First-principles data

Crystal  Space group  System  Method  Result  lab value
Ag₃Bi₂LiO₆  C2, no. 5  -  DD-r2SCANH with spin-orbit coupling  difference between the lowest direct and fundamental band gaps (E_dir − Eg) in DD-r2SCANH 0.19 eV  -
filled skutterudite LaOs₄P₁₂  Im-3, no. 204  -  r²SCAN  calculated density 7.91 g/cm3; energy above the convex hull of competing phases -10 meV/atom; E_coh 5.24 eV/atom; D(EF) 0.30 per eV per atom  -
wurtzite manganese(II) oxide  -  double counting: following, kelvin: 600  PBEsol+DMFT at 600 K, paramagnetic  paramagnetic bandgap Eg calculated with DMFT 2.3 eV; largest dynamically screened local magnetic moment along a single axis in the paramagnetic phase (DMFT) 4.8 μ_B; largest DMFT instantaneous local moment m_inst along the spin quantisation axis 4.83 μ_B  MnO (manganosite, Fm-3m): band gap = 3.6 eV
BaNb₇O₉  P4/mmm, no. 123  -  r²SCAN  V/N 13 Å³/atom  volume = 12.86 Å³/atom (diffraction)
Sc2InAlN4  R3m  -  TPSS  V/N 11 Å³/atom  -
AlCNW  P3m1, no. 156  -  optB86b-vdW  E_form -0.3 eV/atom  -
LuO₄Sb  P2/c, no. 13  -  r²SCAN  E_form -2.6 eV/atom  -
Bi₂Fr₂Sn  Ibam, no. 72  -  HSE  computed lowest direct bandgap 0.92 eV  -
CaBrO2(ClO2)  C2  -  HSE06, on the structure from r2SCAN, of the electrons alone, at long wavelengths  HSE06 birefringence 0.263; HSE06 refractive index 1.675  -
Ga₂PtTe₄  I4/m, no. 87  -  r2SCAN+rVV10  static relative permittivity 14  -
β-magnesium silicide  -  +1.6% axial strain in the [111] direction  GGA-PBE  V/N 22 Å³/atom  unstrained Mg2Si (Fm-3m): volume = 21.22 Å³/atom (diffraction)
CuRh  P4/mmm, no. 123  -  GGA-PBEsol  polycrystalline longitudinal elastic wave velocity vl 5.293 km/s; vt (polycrystal) 2.437 km/s; Debye temperature derived from elastic moduli 351.3 K  -
Li3Sb  Fm-3m  -  rSCAN  computed energy band gap 1.0 eV  band gap = 1.25 eV (β)
NbZr2CN2  I4mm  -  revPBE  DOS within ~0.2 eV of EF 0.304 states/eV per atom  -